Within r²SCAN+rVV10, Mg2PBr (R-3m, rhombohedral) is found to have a cell volume per atom of 21.3 Å³/atom.
In the lab, NbIr (P4/mmm) shows a volume of 15.68 Å³/atom (diffraction). Within DFT-PBE, NbIr (P4/mmm) is found to have a cell volume per atom of 16.1 Å³/atom.
Within r²SCAN+U+rVV10, CrWCl6 (P2/m, monoclinic) is found to have a cell volume per atom of 23.4 Å³/atom.
Within DFT-PBEsol, NaN3 (C2/m, monoclinic) is found to have a cell volume per atom of 14.5 Å³/atom.